Ca2 Se3 Y1 in Immm | r²SCAN+rVV10 | shear modulus: 42.4 GPa | Young's modulus: 104 GPa | Poisson ratio: 0.23 | density: 4.54 g/cm³ | hydrostatic bulk modulus: 64.3 GPa | universal anisotropy index: 0.88
C12H16F4O4 in P-1 | r²SCAN+rVV10 | shear modulus: 8.7 GPa | Young's modulus: 21.6 GPa | Poisson ratio: 0.25 | density: 1.68 g/cm³ | hydrostatic bulk modulus: 14.1 GPa | universal anisotropy index: 1.1
Ag2 Al1 F5 in Immm | r²SCAN+rVV10 | shear modulus: 24 GPa | Young's modulus: 66 GPa
Ag2 As1 Cu1 S4 in Pc | r²SCAN+rVV10 | shear modulus: 17 GPa | Young's modulus: 48 GPa
LaAlO3 in P-1 | r2SCAN | shear modulus: 46.2 GPa | Young's modulus: 122 GPa | Poisson ratio: 0.32 | density: 5.10 g/cm³ | hydrostatic bulk modulus: 105 GPa | universal anisotropy index: 0.81; vs lab value: LaAlO3 (R-3c): bulk modulus 195.8 GPa (average of Carpenter et al.'s measured elastic constants); LaAlO3 (pseudocubic perovskite, R-3c): density 6.51 g/cm³ (single crystal, 298 K)
N2O4 (dinitrogen tetroxide) in P21/c | r²SCAN+rVV10 | shear modulus: 7 GPa | Young's modulus: 18 GPa
Ag1 Pt2 Se4 in P2/m | r²SCAN+rVV10 | shear modulus: 25 GPa | Young's modulus: 68 GPa
I2 Pd1 Te1 in P-1 | r²SCAN+rVV10 | shear modulus: 10.8 GPa | Young's modulus: 27.5 GPa | Poisson ratio: 0.28 | density: 6.47 g/cm³ | hydrostatic bulk modulus: 17.0 GPa | universal anisotropy index: 3.9
Zn7Ga2Ge3O16 in P2 | r2SCAN | shear modulus: 80 GPa | Young's modulus: 209 GPa
Ba1 Cd1 Ni2 in Pmma | r2SCAN | shear modulus: 26 GPa | Young's modulus: 65 GPa
La3Cu4Zn2 in C2/m | r2SCAN | shear modulus: 13.7 GPa | Young's modulus: 38.4 GPa | Poisson ratio: 0.40 | density: 6.93 g/cm³ | hydrostatic bulk modulus: 60.4 GPa | universal anisotropy index: 0.35
N1 V8 in P42/mnm | r2SCAN | shear modulus: 65.1 GPa | Young's modulus: 177 GPa | Poisson ratio: 0.36 | density: 6.28 g/cm³ | hydrostatic bulk modulus: 214 GPa | universal anisotropy index: 0.30
VO (vanadium monoxide) in Pmmn | r²SCAN+U | shear modulus: 105 GPa | Young's modulus: 264 GPa
rock-salt magnesium sulfide | r²SCAN+rVV10 | shear modulus: 59 GPa | Young's modulus: 143 GPa
AgPd2S3 in P-3m1 | r2SCAN | shear modulus: 21.9 GPa | Young's modulus: 59.2 GPa | Poisson ratio: 0.35 | density: 6.26 g/cm³ | hydrostatic bulk modulus: 66.2 GPa | universal anisotropy index: 1.3
Co2 Mn1 Ni5 in Fmm2 | r2SCAN | shear modulus: 83.1 GPa | Young's modulus: 219 GPa | Poisson ratio: 0.32 | density: 8.84 g/cm³ | hydrostatic bulk modulus: 200 GPa | universal anisotropy index: 0.54
Cu1 S1 Sc1 Sr1 Te2 in Cmcm | r2SCAN | shear modulus: 32.9 GPa | Young's modulus: 81.9 GPa | Poisson ratio: 0.24 | density: 5.36 g/cm³ | hydrostatic bulk modulus: 52.9 GPa | universal anisotropy index: 0.14
Au2 Se2 Y7 in Imm2 | r2SCAN | shear modulus: 33.7 GPa | Young's modulus: 86.7 GPa | Poisson ratio: 0.28 | density: 6.73 g/cm³ | hydrostatic bulk modulus: 66.6 GPa | universal anisotropy index: 0.29
Al1 Bi1 Cu2 Se4 in I-42m | r²SCAN+rVV10 | shear modulus: 5.0 GPa | Young's modulus: 14.5 GPa | Poisson ratio: 0.46 | density: 5.84 g/cm³ | hydrostatic bulk modulus: 63.0 GPa | universal anisotropy index: 2.6
Fe4 Mn1 in I4/m | r2SCAN | shear modulus: 64.0 GPa | Young's modulus: 168 GPa | Poisson ratio: 0.31 | density: 7.47 g/cm³ | hydrostatic bulk modulus: 147 GPa | universal anisotropy index: 1.9
Cu4 Ga2 Mn1 Sc1 in P4/mmm | r2SCAN | shear modulus: 46.6 GPa | Young's modulus: 124 GPa | Poisson ratio: 0.33 | density: 7.45 g/cm³ | hydrostatic bulk modulus: 121 GPa | universal anisotropy index: 2.8
Fe1 O6 Sm3 in Cmc21 | r²SCAN+U | shear modulus: 59.7 GPa | Young's modulus: 157 GPa | Poisson ratio: 0.32 | density: 6.99 g/cm³ | hydrostatic bulk modulus: 142 GPa | universal anisotropy index: 0.34
Ta5C4N in I4/m | r2SCAN | shear modulus: 211 GPa | Young's modulus: 522 GPa
Ge4 Ir3 Pd1 Y2 in P-4m2 | r2SCAN | shear modulus: 43.4 GPa | Young's modulus: 119 GPa | Poisson ratio: 0.38 | density: 10.7 g/cm³ | hydrostatic bulk modulus: 159 GPa | universal anisotropy index: 0.35
Hg2 Np1 O4 in P-1 | r²SCAN+rVV10 | shear modulus: 20 GPa | Young's modulus: 52 GPa
Fe5GaGe2 in I4/mmm | r2SCAN | shear modulus: 58 GPa | Young's modulus: 153 GPa
Mo5 V2 in C2/m | r2SCAN | shear modulus: 106 GPa | Young's modulus: 278 GPa | Poisson ratio: 0.32 | density: 9.26 g/cm³ | hydrostatic bulk modulus: 253 GPa | universal anisotropy index: 0.46
Ag3Au2Zn in Cmmm | r2SCAN | shear modulus: 26.9 GPa | Young's modulus: 75.1 GPa | Poisson ratio: 0.40 | density: 12.9 g/cm³ | hydrostatic bulk modulus: 120 GPa | universal anisotropy index: 1.9
NaGd(SO4)2 in P21/m | r2SCAN | shear modulus: 24.1 GPa | Young's modulus: 61.2 GPa | Poisson ratio: 0.27 | density: 3.99 g/cm³ | hydrostatic bulk modulus: 40.3 GPa | universal anisotropy index: 3.2
La1 Pd4 Sn2 in I4/mcm | r2SCAN | shear modulus: 24.1 GPa | Young's modulus: 67.8 GPa | Poisson ratio: 0.41 | density: 9.51 g/cm³ | hydrostatic bulk modulus: 123 GPa | universal anisotropy index: 1.1
Mn1 Te4 Y2 in Fd-3m | r²SCAN+rVV10 | shear modulus: 15.0 GPa | Young's modulus: 40.6 GPa | Poisson ratio: 0.35 | density: 5.19 g/cm³ | hydrostatic bulk modulus: 46.5 GPa | universal anisotropy index: 0.38
Ni3 Si2 Sr1 in P63/mmc | r2SCAN | shear modulus: 48.6 GPa | Young's modulus: 127 GPa | Poisson ratio: 0.31 | density: 5.62 g/cm³ | hydrostatic bulk modulus: 107 GPa | universal anisotropy index: 0.47